At the hybrid DFT (HSE06) level, SNAS (Sr$_{3}$Al$_{3}$NbSi$_{2}$O$_{14}$) shows a computed energy band gap of 5.7 eV.
According to DFT (PBE), BGSe (Pc, no. 7) has a computed energy band gap of 1.5 eV. In experiments on it, the band gap is 2.73 eV.
At the DFT (r2SCAN) level, CaMgGe (P4/nmm, no. 129) shows a computed energy band gap of 0.4 eV.
According to DFT (r2SCAN), Mg8Zn2Al (Immm) has a computed energy band gap of 0.0 eV.
At the r2SCANh level, GaAl$_{2}$As$_{3}$ (Cc, no. 9) shows a computed energy band gap of 2.2 eV.
At the hybrid DFT (HSE06) level, K$_{3}$CuMg$_{2}$Cl$_{9}$ (C2/m, no. 12) shows a computed energy band gap of 2.4 eV.
According to rev-vdW-DF2, Rh3Cu2In (P4/mmm) has a computed energy band gap of 0.0 eV.
According to hybrid DFT (HSE06), Ti$_{4}$PN$_{3}$ (P6$_{3}$/mmc, no. 194) has a computed energy band gap of 0.0 eV.
According to SCAN, FrMgI3 (P63/mmc) has a computed energy band gap of 3.7 eV.
At the hybrid DFT (HSE06) level, KHClF (Ima2, no. 46) shows a computed energy band gap of 6.5 eV.
According to r2SCAN+rVV10, In$_{2}$AuCoSb$_{2}$ (R$\bar{3}$m, no. 166) has a computed energy band gap of 0.0 eV.
At the r2SCAN+D3(BJ) level, an ultrathin sheet of HgTeCl (P$\bar{1}$, no. 2) (2-layer) shows a computed energy band gap of 1.2 eV.
According to HISS, Lu$_{2}$MnCo$_{2}$ (Immm, no. 71) (lattice parameters set to Y$_{2}$MnCo$_{2}$ values) (remark: doubtful: it relaxed to a cell whose proportions differ from the given one's by over 8%) has a computed energy band gap of 0.0 eV.
According to hybrid DFT (HSE06), Y2ScAlN4 (C2/m) has a computed energy band gap of 1.3 eV.
According to hybrid DFT (HSE06), Sr$_{2}$GaTiO$_{6}$ (Fm$\bar{3}$m, no. 225) has a computed energy band gap of 0.0 eV.
At the r2SCAN+D4 level, CsAuZnTe2 (Cmme) shows a computed energy band gap of 1.7 eV.
At the hybrid DFT (HSE06) level, LaMnNP (P4/nmm, no. 129) ((001) in-plane biaxial strain of +1.5%) shows a computed energy band gap of 0.0 eV.
According to DFT (r2SCAN), ZrNi$_{2}$P$_{2}$ (I4/mmm, no. 139) has a computed energy band gap of 0.0 eV.
According to hybrid DFT (HSE06), Ba2PH (P21/c) has a computed energy band gap of 1.8 eV.
At the DFT-LDA level, Pt$_{2}$Au (Fmmm, no. 69) shows a computed energy band gap of 0.0 eV.
According to DFT (PBEsol), AgAlGeS4 (I-4) has a computed energy band gap of 2.0 eV.
According to GW (G₀W₀@PBEsol), fcc cobalt (↑↑↓↓ spin order) has a computed energy band gap of 0.0 eV. As measured, Co (A1, Fm-3m) has a band gap of 0 eV (metallic, no gap).
At the hybrid DFT (HSE06) level, Ca$_{3}$Fe$_{6}$Sn$_{2}$O$_{16}$ (Pm, no. 6) shows a computed energy band gap of 2.5 eV.
According to HSEsol, a (1 1 0)-oriented La$_{4}$YCu$_{5}$ surface (P4/mmm, no. 123) (5.0 Å thick film) has a computed energy band gap of 0.0 eV.